TiB (Pnma) by PET-OMAD-S (machine-learned potential) → softest optical mode frequency at q = 0 (negative if unstable) 253.5 cm-1, isotropically averaged linear thermal expansion coefficient (TEC) at 300 K 6.497 ppm/°C, Grüneisen γ(300 K) 1.272, molar heat capacity at constant pressure and 300 K 35.96 J/(mol K), entropy at 298.15 K 28.08 J/(mol K); vs experiment: linear thermal expansion coefficient = 8.6 10⁻⁶/K, standard entropy = 24.24 J/(mol K) (298 K)
TlInS2-II (R-3m) by PET-OMAD-S (machine-learned potential) → softest optical mode frequency at q = 0 (negative if unstable) 46.74 cm-1, isotropically averaged linear thermal expansion coefficient (TEC) at 300 K 19.34 ppm/°C, in-plane (⊥ c) coefficient of linear thermal expansion at 300 K 10.48 ppm/°C, linear thermal expansion coefficient parallel to the c axis at 300 K 37.06 ppm/°C, Grüneisen γ(300 K) 1.813, molar heat capacity at constant pressure and 300 K 98.00 J/(mol K)
intermetallic Ca$_2$Pd$_2$Ag (Immm) by GGA-PBEsol → softest optical mode frequency at q = 0 (negative if unstable) 65.21 cm-1, isotropically averaged linear thermal expansion coefficient (TEC) at 300 K 13.07 ppm/°C, Grüneisen γ(300 K) 1.459, molar heat capacity at constant pressure and 300 K 123.55 J/(mol K), entropy at 298.15 K 200.40 J/(mol K)
zircon-type ScPO4 (I41/amd) by GGA-PBEsol → softest optical mode frequency at q = 0 (negative if unstable) 119.1 cm-1, isotropically averaged linear thermal expansion coefficient (TEC) at 300 K 5.381 ppm/°C, in-plane (⊥ c) coefficient of linear thermal expansion at 300 K 5.404 ppm/°C, linear thermal expansion coefficient parallel to the c axis at 300 K 5.334 ppm/°C, Grüneisen γ(300 K) 0.999, molar heat capacity at constant pressure and 300 K 98.52 J/(mol K); vs experiment: linear thermal expansion coefficient = 5.5 10⁻⁶/K (zircon, 293 to 1473 K, average over axes, high-temperature XRD), linear thermal expansion coefficient = 8.4 10⁻⁶/K (zircon, along c, 293 to 1473 K, high-temperature XRD), heat capacity = 93.05 J/(mol K) (298 K)
chalcopyrite lithium gallium telluride (LiGaTe2), P = 2 GPa by GGA-PBEsol → softest optical mode frequency at q = 0 (negative if unstable) 35.58 cm-1, isotropically averaged linear thermal expansion coefficient (TEC) at 300 K 4.997 ppm/°C, Grüneisen γ(300 K) 0.416, molar heat capacity at constant pressure and 300 K 91.80 J/(mol K), entropy at 298.15 K 151.00 J/(mol K); vs experiment: LiGaTe2 (chalcopyrite, I-42d) at ambient pressure: linear thermal expansion coefficient = 9.8 10⁻⁶/K (303 to 563 K, variable-temperature powder XRD)
B11 TiCu by PET-OMAD-S (machine-learned potential) → softest optical mode frequency at q = 0 (negative if unstable) 176.2 cm-1, isotropically averaged linear thermal expansion coefficient (TEC) at 300 K 11.12 ppm/°C, Grüneisen γ(300 K) 1.597, molar heat capacity at constant pressure and 300 K 46.94 J/(mol K), entropy at 298.15 K 59.38 J/(mol K)
intermetallic MgAg$_2$Al (Fm$\bar{3}$m) by GGA-PBEsol → softest optical mode frequency at q = 0 (negative if unstable) 93.58 cm-1, isotropically averaged linear thermal expansion coefficient (TEC) at 300 K 19.63 ppm/°C, Grüneisen γ(300 K) 2.324, molar heat capacity at constant pressure and 300 K 98.56 J/(mol K), entropy at 298.15 K 148.36 J/(mol K)
lonsdaleite (carbon) (C) by GGA-PBEsol → softest optical mode frequency at q = 0 (negative if unstable) 521.9 cm-1, isotropically averaged linear thermal expansion coefficient (TEC) at 300 K 1.026 ppm/°C, in-plane (⊥ c) coefficient of linear thermal expansion at 300 K 0.984 ppm/°C, linear thermal expansion coefficient parallel to the c axis at 300 K 1.109 ppm/°C, Grüneisen γ(300 K) 0.746, molar heat capacity at constant pressure and 300 K 6.330 J/(mol K); vs experiment: C (diamond, Fd-3m): Grüneisen parameter = 1.1 (derived from expansion, compressibility and heat capacity); C (graphite, P63/mmc): linear thermal expansion coefficient = 1 10⁻⁶/K (in the basal plane, mean coefficient), linear thermal expansion coefficient = 27 10⁻⁶/K (along c, typical value); C (phase not stated): linear thermal expansion coefficient = 1 10⁻⁶/K, heat capacity = 8.53 J/(mol K)
Pb3CdTe4 (R-3m) by GGA-PBEsol → softest optical mode frequency at q = 0 (negative if unstable) 40.70 cm-1, isotropically averaged linear thermal expansion coefficient (TEC) at 300 K 19.08 ppm/°C, Grüneisen γ(300 K) 2.115, molar heat capacity at constant pressure and 300 K 204.56 J/(mol K), entropy at 298.15 K 430.16 J/(mol K)
Ga2 N1 P1 (P3m1) by GGA-PBEsol → softest optical mode frequency at q = 0 (negative if unstable) 89.99 cm-1, isotropically averaged linear thermal expansion coefficient (TEC) at 300 K 6.253 ppm/°C, in-plane (⊥ c) coefficient of linear thermal expansion at 300 K 7.642 ppm/°C, linear thermal expansion coefficient parallel to the c axis at 300 K 3.474 ppm/°C, Grüneisen γ(300 K) 0.939, molar heat capacity at constant pressure and 300 K 83.16 J/(mol K)
WP (I41md) by PET-OMAD-S (machine-learned potential) → softest optical mode frequency at q = 0 (negative if unstable) 113.3 cm-1, isotropically averaged linear thermal expansion coefficient (TEC) at 300 K 5.449 ppm/°C, Grüneisen γ(300 K) 1.600, molar heat capacity at constant pressure and 300 K 43.42 J/(mol K), entropy at 298.15 K 50.86 J/(mol K)
AuCu3-type YIn3 (Pm-3m) by GGA-PBEsol → softest optical mode frequency at q = 0 (negative if unstable) 95.85 cm-1, isotropically averaged linear thermal expansion coefficient (TEC) at 300 K 17.36 ppm/°C, Grüneisen γ(300 K) 1.903, molar heat capacity at constant pressure and 300 K 101.64 J/(mol K), entropy at 298.15 K 176.64 J/(mol K); vs experiment: linear thermal expansion coefficient = 18.2 10⁻⁶/K (293 K, X-ray diffraction)
chalcopyrite copper gallium telluride (CuGaTe2) by PET-OMAD-S (machine-learned potential) → softest optical mode frequency at q = 0 (negative if unstable) 49.85 cm-1, isotropically averaged linear thermal expansion coefficient (TEC) at 300 K 8.480 ppm/°C, Grüneisen γ(300 K) 0.915, molar heat capacity at constant pressure and 300 K 96.64 J/(mol K), entropy at 298.15 K 164.08 J/(mol K); vs experiment: linear thermal expansion coefficient = 6.9 10⁻⁶/K (chalcopyrite, 300 K)
intermetallic Be$_5$Pt (F$\bar{4}$3m) by LDA → softest optical mode frequency at q = 0 (negative if unstable) 288.4 cm-1, isotropically averaged linear thermal expansion coefficient (TEC) at 300 K 9.348 ppm/°C, Grüneisen γ(300 K) 1.592, molar heat capacity at constant pressure and 300 K 101.58 J/(mol K), entropy at 298.15 K 81.42 J/(mol K)
potassium arsenide (K3As) (P6$_3$/mmc) by GGA-PBEsol → softest optical mode frequency at q = 0 (negative if unstable) 47.24 cm-1, isotropically averaged linear thermal expansion coefficient (TEC) at 300 K 35.16 ppm/°C, in-plane (⊥ c) coefficient of linear thermal expansion at 300 K 36.80 ppm/°C, linear thermal expansion coefficient parallel to the c axis at 300 K 31.86 ppm/°C, Grüneisen γ(300 K) 1.343, molar heat capacity at constant pressure and 300 K 102.16 J/(mol K)
intermetallic LiCu$_2$Al (Fm$\bar{3}$m) by GGA-PBEsol → softest optical mode frequency at q = 0 (negative if unstable) 135.7 cm-1, isotropically averaged linear thermal expansion coefficient (TEC) at 300 K 17.68 ppm/°C, Grüneisen γ(300 K) 1.732, molar heat capacity at constant pressure and 300 K 90.76 J/(mol K), entropy at 298.15 K 111.80 J/(mol K)